According to rVV10, ordered Sb2S0.5Se0.5Te2 [Pm] has a calculated band gap of 0.33 eV. According to DFT (r2SCAN), BaAu2Ga5 [Immm] has a calculated band gap of 0.00 eV. At the hybrid DFT (HSE06) level, langasite-type CTAS shows a calculated band gap of 6.43 eV. At the DFT-PBEsol level, Sc2BiO2 [I4/mmm] shows a calculated band gap of 0.00 eV. At the hybrid DFT (HSE06) level, AcSCl [F-43m] (-1% biaxial strain in the (111) plane) shows a calculated band gap of 4.76 eV. At the r²SCAN+U level, NiLaO3 [Imma] shows a calculated band gap of 0.00 eV. When NiLaO3 (phase not stated) is measured, the band gap is 0 eV (metallic, no gap). At the hybrid DFT (HSE06) level, SnPt6Hf [P4/mmm] shows a calculated band gap of 0.00 eV. At the hybrid DFT (HSE06) level, Pt2CeBaAs2 [P-3m1] shows a calculated band gap of 0.00 eV. According to hybrid DFT (HSE06), TaFrSiS5 [P-1] has a calculated band gap of 1.65 eV. According to DFT (r2SCAN), Ni4TbAs2 [P4_2/mnm] (remark: 4f levels left out) has a calculated band gap of 0.00 eV. At the DFT (r2SCAN) level, Rh2SrGe4 [P2_1/c] shows a calculated band gap of 0.00 eV. According to hybrid DFT (HSE06), Mn2Ba2PO3F7 [P2_1/c] has a calculated band gap of 5.34 eV. At the hybrid DFT (HSE06) level, CdTe2 [R-3m] shows a calculated band gap of 0.00 eV. In experiments on CdTe2 (Pa-3), the band gap is 1.08 eV (film, indirect gap). According to hybrid DFT (HSE06), the (001) rutile magnesium fluoride surface (13.8 Å film) has a calculated band gap of 8.12 eV. Measurements on bulk MgF2 (P42/mnm) find a band gap of 12.4 eV (reflectance). According to hybrid DFT (HSE06), PtTiO4 [I4_1md] has a calculated band gap of 2.34 eV. At the hybrid DFT (HSE06) level, ordered PbTe0.1S0.1Se0.8 [P-1] shows a calculated band gap of 0.83 eV. According to hybrid DFT (HSE06), Ag2NaCl5 [Cmcm] has a calculated band gap of 1.27 eV. At the hybrid DFT (HSE06) level, BiGaLaSb [C222_1] shows a calculated band gap of 0.00 eV. According to hybrid DFT (HSE06), V3Ta2N5 [P-6m2] has a calculated band gap of 0.00 eV. According to DFT (r2SCAN), AmBi6O12 [R-3] has a calculated band gap of 0.22 eV. At the DFT (r2SCAN) level, Y2AuIn [Amm2] shows a calculated band gap of 0.00 eV. According to hybrid DFT (HSE06), CsNbTeO6 [P312] has a calculated band gap of 3.62 eV. According to AM05, PbZr2Ca2GeO10 [P1] has a calculated band gap of 2.39 eV. According to DFT-PBEsol, Cu9NiLi2 [P-3m1] has a calculated band gap of 0.00 eV. According to hybrid DFT (HSE06), CsH3As4O12 [P1] has a calculated band gap of 5.11 eV. At the GW (G0W0@r²SCAN) level, zinc-blende gallium arsenide [F-43m] shows a calculated band gap of 1.45 eV. In the lab, it shows a band gap of 1.4 eV (zincblende). According to hybrid DFT (HSE06), UZnCsSe3 [Cmcm] has a calculated band gap of 1.34 eV. At the hybrid DFT (HSE06) level, MoNb2Sr3O9 [P-3m1] shows a calculated band gap of 0.00 eV. At the PBE0 level, PtHgF6 [R-3] shows a calculated band gap of 4.52 eV. According to MS-B86bl, the (110) surface of TiWB2 [Amm2] (6.6 Å film) has a calculated band gap of 0.00 eV. At the DFT (r2SCAN) level, C15 Ru2Sm (remark: 4f levels left out) shows a calculated band gap of 0.00 eV. At the DFT (r2SCAN) level, LaAgGa3 [I4mm] shows a calculated band gap of 0.00 eV.